{"formula": "CaNaAs", "sg": "P4/nmm", "xc": "HSE06", "calculated band gap [eV]": 1.55}
{"formula": "FeCaSi2", "sg": "Cmcm", "case": "at a pressure of 2.5 GPa", "xc": "PBEsol", "calculated band gap [eV]": 0.00}
{"formula": "CaZnOS", "sg": "P63mc", "xc": "r²SCAN", "calculated band gap [eV]": 3.39, "expt.": "optical gap = 4.5 eV (the peak of the host exciton's band, not its onset, at 10 K, by luminescence excitation spectroscopy, on a powder)"}
{"formula": "Bi3NdO4Cl4", "sg": "Pmm2", "xc": "HSE06", "remark": "4f levels left out", "calculated band gap [eV]": 3.68}
{"formula": "Mo6AgSe4S4", "sg": "P1", "xc": "r²SCAN", "calculated band gap [eV]": 0.00}
{"formula": "AlPNCl5", "sg": "P-1", "xc": "HSE06", "calculated band gap [eV]": 5.50}
{"formula": "MnCs2P4O12", "sg": "P2_1/c", "xc": "HSE06", "calculated band gap [eV]": 5.71}
{"formula": "HgAg2GeF8", "sg": "P2/m", "xc": "HSE06", "calculated band gap [eV]": 2.87}
{"formula": "AlIn6P3As4", "sg": "R3m", "xc": "MS1", "calculated band gap [eV]": 0.00}
{"formula": "rock-salt calcium telluride", "sg": "Fm-3m", "case": "non-spin-polarized", "xc": "r²SCAN", "calculated band gap [eV]": 1.96, "expt.": "CaTe (Fm-3m): optical gap = 4.1 eV"}
{"formula": "CsK2MoS4", "sg": "Fmm2", "xc": "HSE06", "calculated band gap [eV]": 0.96}
{"formula": "Zn4Cu2Ni5", "sg": "P-1", "xc": "r²SCAN", "calculated band gap [eV]": 0.00}
{"formula": "Al6P5As", "sg": "C222", "case": "at a pressure of 3 GPa", "xc": "M11-L", "calculated band gap [eV]": 2.33}
{"formula": "AlGaSeS", "case": "ultrathin sheet", "xc": "PBEsol+D3(BJ)", "calculated band gap [eV]": 1.80}
{"formula": "Y2CoIr2Rh", "sg": "C2/m", "xc": "HISS", "calculated band gap [eV]": 0.00}
{"formula": "nickel stannate", "sg": "R-3", "xc": "HSE06", "calculated band gap [eV]": 3.42}